Calculated properties

We ran DFT (LDA) on LT-PtTiGe and found that its V/N is 16.9 Å³ per atom.
When ReO2I2 (space group I4/mmm) is calculated with DFT-PBE, the V/N is 25.0 Å³ per atom.
When Lu4O4TeSe (space group P-3m1) is calculated with rev-vdW-DF2, the V/N is 17.1 Å³ per atom.
When AuRaNa (space group Cmcm) is calculated with DFT-r2SCAN, the V/N is 37.9 Å³ per atom.
We ran DFT-r2SCAN on BaSnBr2F2 (space group P4mm) and found that its V/N is 23.5 Å³ per atom.
We ran DFT-PBE on BiCs (space group P4/mmm) and found that its V/N is 41.3 Å³ per atom.
When Ge (germanium) is calculated with GFN1-xTB (tight binding), the V/N is 24.4 Å³ per atom. As measured, Ge (Fd-3m) has a volume of 22.63 Å³/atom (diffraction).
When V2O5 (vanadium pentoxide) (space group Fdd2) is calculated with DFT-r2SCAN, the V/N is 18.2 Å³ per atom. In experiments on V2O5 (Pmmn), the volume is 12.65 Å³/atom (diffraction).
When Zr6Ni16Ge7 (space group Fm-3m) is calculated with DFT-r2SCAN, the V/N is 13.3 Å³ per atom.
When 8H hexagonal perovskite TaCrBa2O6 is calculated with r²SCAN+U, the V/N is 13.5 Å³ per atom.
We ran PET-OMAD-S (machine-learned potential) on Ba2ClF3 (space group Pn-3m) and found that its V/N is 23.4 Å³ per atom.
When ThAgKCl6 (space group P-6) is calculated with r²SCAN+rVV10, the V/N is 24.5 Å³ per atom.
When RuZr4P (space group P4/mcc) is calculated with DFT-r2SCAN, the V/N is 19.5 Å³ per atom.
We ran DFT-r2SCAN on PaGe2Si (space group P4/mmm) and found that its V/N is 18.6 Å³ per atom.
When ZnCs2Sb4 (space group I-42d) is calculated with DFT-PBE, the V/N is 39.2 Å³ per atom.
When Na3BF6 (space group Fm-3m) is calculated with r²SCAN+rVV10, the V/N is 10.4 Å³ per atom.
When BeClF (space group Pna21) is calculated with DFT-r2SCAN, the V/N is 17.1 Å³ per atom.
We ran DFT (LDA) on KCl (potassium chloride) (under an applied pressure of 4 GPa) and found that its V/N is 25.0 Å³ per atom. Measurements on KCl (Fm-3m) at ambient pressure find a volume of 31.08 Å³/atom (298 K, diffraction).
When Zn2CaP2 (space group P-3m1) ([0001] axis strained uniaxially by -3%) is calculated with PET-OMat-S (machine-learned potential), the V/N is 19.0 Å³ per atom. As measured, unstrained Zn2CaP2 (P-3m1) has a volume of 19.31 Å³/atom (diffraction).
We ran r²SCAN+rVV10 on HgPbTl2F6 (space group R3) and found that its V/N is 18.1 Å³ per atom.
When chalcopyrite manganese silicon phosphide is calculated with r²SCAN+rVV10, the V/N is 19.4 Å³ per atom.
We ran DFT-r2SCAN on TlCe (space group P4/mmm) and found that its V/N is 29.7 Å³ per atom.
We ran MEAM (force field) on wurtzite AlN (space group P63mc) (-1.5% uniaxial strain along [1-100]) and found that its V/N is 10.4 Å³ per atom. Experiment gives unstrained AlN (P63mc) a volume of 10.43 Å³/atom (diffraction).
When Sr2(BO3)(IO3) (space group Pm) is calculated with DFT-r2SCAN, the V/N is 14.8 Å³ per atom.
We ran DFT-PBE on PtY2Te2 (space group R-3m) and found that its V/N is 32.8 Å³ per atom.
When shandite Sn2Ni3S2 ([0001] axis strained uniaxially by -1.2%) is calculated with DFT (LDA), the V/N is 15.3 Å³ per atom. Experiment gives unstrained Sn2Ni3S2 (R-3m) a volume of 16.19 Å³/atom (diffraction).
We ran DFT-r2SCAN on Pb2Th2C (space group P-3m1) and found that its V/N is 26.4 Å³ per atom.
We ran DFT-PBEsol on Ag2BaS2 (space group I4/mmm) and found that its V/N is 21.6 Å³ per atom. In experiments on Ag2BaS2 (P-3m1), the volume is 23.97 Å³/atom (diffraction).
When AlInSiGeO7 (space group P1) is calculated with MACE-MPA-0 (machine-learned potential), the V/N is 11.5 Å³ per atom.
When FeF4 (iron tetrafluoride) (space group I4/m) is calculated with r²SCAN+U, the V/N is 14.1 Å³ per atom.
We ran DFT-r2SCAN on TaVN2 (space group Imm2) and found that its V/N is 9.7 Å³ per atom.
When Fe5Co2Ga (space group P4/mmm) is calculated with DFT-r2SCAN, the V/N is 11.9 Å³ per atom.